1. UCoAs2 (uranium cobalt arsenide) (space group P4/nmm): PBEsol unit-cell parameter a 3.913 Å, unit cell dimension c 8.809 Å, mass per unit volume 11.00 g/cm³, average nearest-neighbor distance 2.605 Å; vs experiment: a = 3.962, c = 9.149 Å (diffraction)
2. FrVTe2 (francium vanadium telluride) (space group C2/c): HSE06 unit-cell parameter a 8.582 Å, cell length b 13.89 Å, unit cell dimension c 6.347 Å, cell angle beta (conventional cell) 111.6 degrees
3. α-tin monosulfide, at 1.5 GPa: r2SCAN unit-cell parameter a 11.16 Å, cell length b 3.952 Å, unit cell dimension c 4.404 Å, mass per unit volume 5.157 g/cm³, average nearest-neighbor distance 2.628 Å, shortest bond length from Sn to its first coordination sphere 2.628 Å; vs experiment: SnS (Pnma): a = 11.32, b = 4.05, c = 4.242 Å (diffraction, on the paper's own axes); SnS (orthorhombic, Pnma) at ambient pressure: density = 5.2 g/cm³
4. SnPtO4 (tin platinum oxide) (space group P2/m): r2SCAN unit-cell parameter a 4.623 Å, cell length b 3.197 Å, unit cell dimension c 4.665 Å
5. Al3As2InP2 (space group Cm): HSE06 unit-cell parameter a 13.30 Å, cell length b 4.019 Å, unit cell dimension c 6.961 Å, mass per unit volume 3.694 g/cm³, average nearest-neighbor distance 2.410 Å, cell angle beta (conventional cell) 100.0 degrees
6. ZrTe2 (zirconium ditelluride) (space group P6_3mc): r²SCAN+rVV10 unit-cell parameter a 3.994 Å, unit cell dimension c 13.79 Å, mass per unit volume 6.037 g/cm³, average nearest-neighbor distance 2.908 Å; vs experiment: ZrTe2 (P-3m1): density = 6.38 g/cm³
7. TaNbAl2 intermetallic (space group P4/mmm): r2SCAN unit-cell parameter a 3.986 Å, unit cell dimension c 4.180 Å
8. InKP2S7 (space group C2), at 0.5 GPa: r2SCAN unit-cell parameter a 8.764 Å, cell length b 10.03 Å, unit cell dimension c 6.316 Å, mass per unit volume 2.661 g/cm³, average nearest-neighbor distance 2.205 Å, shortest bond length from K to its first coordination sphere 3.372 Å; vs experiment: InKP2S7 (C2): a = 8.751, b = 9.969 Å (X-ray diffraction, on the paper's own axes); InKP2S7 (phase not stated) at ambient pressure: density = 2.686 g/cm³ (single crystal, calculated from X-ray cell)